Simulation summary

Ti$_{3}$Ni$_{3}$GeSi$_{2}$ (space group P$\bar{6}$2m); r2SCAN; principal component of the electric field gradient at the silicon site -0.54 ×10²¹ V/m²; η of the EFG at Si 0.00
clinopyroxene MgGeO3 (space group C2/c), electrons; HSE06+SOC; absolute Seebeck coefficient S(T = 900 K) at doping level N = 1e+18 cm⁻³ -513 uV/K; absolute Seebeck coefficient S(T = 900 K) at doping level N = 1e+19 cm⁻³ -317 uV/K; absolute Seebeck coefficient S(T = 900 K) at doping level N = 1e+20 cm⁻³ -139 uV/K
MgNiO2 (space group Pmmm), -4.5% uniaxial strain along [001]; PBEsol; atomic volume 8.8 A^3/atom
BaSrMgTeO$_{6}$ (space group F$\bar{4}$3m); r2SCAN; shear modulus G 86.0 GPa; modulus of elasticity in tension 212 GPa; transverse contraction ratio 0.23; crystallographic density D$_{x}$ 6.05 g/cm3; incompressibility K 131 GPa; universal anisotropy factor A$_{U}$ 0.19
MnNb$_{2}$Se$_{6}$ (space group C2/m); r²SCAN+rVV10; crystallographic density D$_{x}$ 5.92 g/cm3
Hf$_{5}$Fe$_{4}$Rh (space group P4/mmm); r2SCAN; largest local spin moment inside an integration sphere 1.20 Bohr magnetons
CuGeO3 (space group P2/m); r²SCAN+U+rVV10; atomic volume 12.6 A^3/atom; vs lab value: CuGeO3 (Pmma): volume 11.95 Å³/atom (diffraction)
WSe$_{2}$ (space group P$\bar{6}$m2); r²SCAN+rVV10; enthalpy of formation -0.59 eV/atom; vs lab value: WSe2 (P63/mmc): formation enthalpy -185.3 kJ/mol (298 K)